Simulation summary

formula & symmetry & method & volume per atom [Å³/atom] & measured \\
\hline
Gd3Si2S8Br & C2/c & r2SCAN meta-GGA & 22.5 & volume 22.13 Å³/atom (diffraction) \\
brannerite-type CoO$_{6}$V$_{2}$ & - & r2SCAN meta-GGA & 11.2 & CoO6V2 (C2): volume 11.12 Å³/atom (diffraction) \\
Ca2RhPt3 & R-3m & SCAN+rVV10 & 17.7 & - \\
MnGe(BO3)2 & R-3 & r2SCAN+U & 9.2 & - \\
BaFe$_{2}$GeSe$_{6}$ & No. 90 & r2SCAN+rVV10 & 28.9 & - \\
BaGaSi5 & Pnma & DFT (PBEsol) & 20.2 & - \\
PtN2O2 & R-3m & vdW-DF3-opt2 & 13.6 & - \\
SiTa$_{8}$ & No. 139 & HSE06 hybrid DFT & 17.6 & - \\
Al$_{4}$AuY$_{2}$Zn$_{3}$ & No. 115 & r2SCAN meta-GGA & 18.5 & - \\
B$_{6}$OsTb$_{2}$ & No. 55 & r2SCAN meta-GGA & 10.8 & - \\
Ag$_{4}$Sn$_{2}$Sr & No. 136 & r2SCAN meta-GGA & 22.8 & - \\
SrTcTeO6 & P312 & r2SCAN meta-GGA & 14.3 & - \\
PbZr$_{2}$ & No. 140 & OFR2 & 23.3 & - \\
Pt & - & PBE0 & 15.2 & volume 15.09 Å³/atom (diffraction) \\
Au$_{3}$CaSc$_{2}$ & No. 123 & r2SCAN meta-GGA & 20.7 & - \\
O$_{5}$Sc$_{2}$Si & No. 36 & DFT (PBEsol) & 11.4 & - \\